Simulation summary

Task: estimate the r²SCAN result for ZnTc16Zr4Sc3 (P3m1).
Answer: volume 16.7 Å³/atom

Task: estimate the r2SCAN+U result for Ba2Ce(CO3)3F (P21/m).
Answer: volume 13.5 Å³/atom
Experimentally, it has a volume of 13.55 Å³/atom (diffraction).

Task: estimate the PET-OMAD-S (machine-learned potential) result for Rh2NbMo5 (P-4m2).
Answer: volume 15.2 Å³/atom

Task: estimate the HSE06 result for Cu2Ti3 (I4/mmm) (at 4 GPa).
Answer: volume 14.5 Å³/atom

Task: estimate the r2SCAN+rVV10 result for NaNbSe2 (P63/mmc).
Answer: volume 20.1 Å³/atom
Measurements on it find a volume of 20.10 Å³/atom (diffraction).

Q: What does PET-OMAD-S+D3(BJ) (machine-learned potential) give for TeSeO6 (R-3) (under uniaxial strain of +1.2% in the [0001] direction)?
A: The volume is 10.6 Å³/atom.

Task: estimate the r²SCAN result for Ir3Y2Si5 (Ibam).
Answer: volume 16.5 Å³/atom

Q: What does HSE06+D3(BJ) give for C14H10Br4FeS9 (P-1) (at 4 GPa)?
A: The volume is 13.0 Å³/atom.
When C14H10Br4FeS9 (P-1) at ambient pressure is measured, the volume is 16.32 Å³/atom (296 K, diffraction).